Simulation summary

1. ZnCoYGe2 (Pmma, no. 51): DFT (r2SCAN) heat of formation -0.4 eV/atom
2. Mg3Sb2 (P31m, no. 157): DFT (PBEsol) computed direct band gap 0.79 eV
3. VSbO2 (C2/m, no. 12): r2SCAN+U bare Drude plasma energy 6.33 eV, smallest eigenvalue of the unscreened plasma frequency tensor 1.36 eV, lowest bulk plasmon energy 10.80 eV, plasmonic figure of merit −ε′/ε″ at 633 nm 1.9, solar absorptance of an opaque sample 36 %
4. Ba2VS3F2 (Pnma), at 300 K: DFT (r2SCAN) median MFP of heat-carrying phonons 34 nm, thermal-conductivity-weighted median phonon group velocity 2.1 km s⁻¹, τ_median of heat-conducting phonons 14 ps
5. RbAgFeF6 (P-421m), couplings: orders-hse06, transition: Néel, kelvin: 300: UppASD on a fit to orders in HSE06 magnon linewidth at the top of the spin-wave spectrum (300 K) 7.8 THz, T_N used for spin dynamics 347 K
6. Ag3Sb (Pmmn, no. 59), +1.5% biaxial strain in the (010) plane: PET-OMat-S (machine-learned potential) mean atomic volume 20 Å3/atom; vs measured: unstrained Ag3Sb (Pmmn): volume = 19.03 Å³/atom (diffraction)
7. ZnCuSr2O2Se2 (P3m1, no. 156): DFT (r2SCAN) mean atomic volume 20 Å3/atom
8. MgB2O4 (Pbcn, no. 60): r2SCAN with spin–orbit coupling energy separation of the spin-split valence bands 0.00 meV, valence-band spin-splitting coefficient α 0.00 eV Å, conduction-electron spin splitting 0.00 meV, spin-splitting coefficient α for conduction electrons 0.00 eV Å
9. Ru2ScBa3O9 (P-3m1, no. 164), Ca at the Ba position (Ca_{Ba}) (site 1 of 2), 1 in 6: OFR2 (remark: doubtful: it includes the strain energy of another functional's geometry) ΔE_sub 0.7 eV
10. CuThPO (P4/nmm, no. 129), positive charge carriers (holes): r2SCAN with spin–orbit coupling (remark: The undoped crystal's own electrons and holes change the coefficient by 10 μV/K or more up to 10²⁰ per cm³ at 300 K, up to 10²⁰ at 600 K and up to 10²⁰ at 900 K, and the second set's often at heavier doping and lower temperature too. Those values, of which some even have their sign reversed, hang on the overlap, and on giving electrons and holes the same relaxation time. r2SCAN can close a real gap) 600 K Seebeck coefficient when doped to 1e+19 carriers per cubic centimeter 4 μV/K, 600 K Seebeck coefficient when doped to 1e+20 carriers per cubic centimeter 42 μV/K, 600 K Seebeck coefficient when doped to 1e+21 carriers per cubic centimeter 44 μV/K
11. Ru3Ba4PoO12 (C2/m, no. 12): r2SCAN shifted to the HSE06 gap computed excess of the optical onset over the energy gap 0.09 eV, energy at which direct absorption first reaches 10 per micrometre 1.57 eV, coefficient of direct absorption for 589 nm light 9.2 per μm, maximum theoretical PV efficiency for a 0.5-micrometer-thick absorber (direct absorption only) 28.6 %
12. BaPtO2 (Cmcm): DFT (r2SCAN) splitting of the top two valence bands 0.48 eV
13. Sn2P2S6 (P21/c): DFT (r2SCAN) constant-volume specific heat capacity at 298 K 0.441 J g⁻¹ K⁻¹
14. NaYPO4F (C2/m, no. 12), Zr at the Y position (Zr_{Y}): hybrid DFT (HSE06) E(+1/0) - E_VBM 5.30 eV, E_CBM - E(+1/0) 2.22 eV, E(0/−1) - E_VBM 6.99 eV, E_CBM - E(0/−1) 0.52 eV
15. BiY5P4 (R-3m, no. 166): DFT (r2SCAN) absorptive part of the interband relative permittivity at 0.5 eV 15, absorptive part of the interband relative permittivity at 0.75 eV 21, absorptive part of the interband relative permittivity at 1 eV 6.5, absorptive part of the interband relative permittivity at 1.25 eV 4.7, absorptive part of the interband relative permittivity at 1.5 eV 8.0, absorptive part of the interband relative permittivity at 2 eV 9.5
16. Pd9V2Hf (I4/mmm, no. 139): r2SCAN with spin–orbit coupling MAE/V 0.14 MJ/m³, E_MCA 0.077 meV per magnetic atom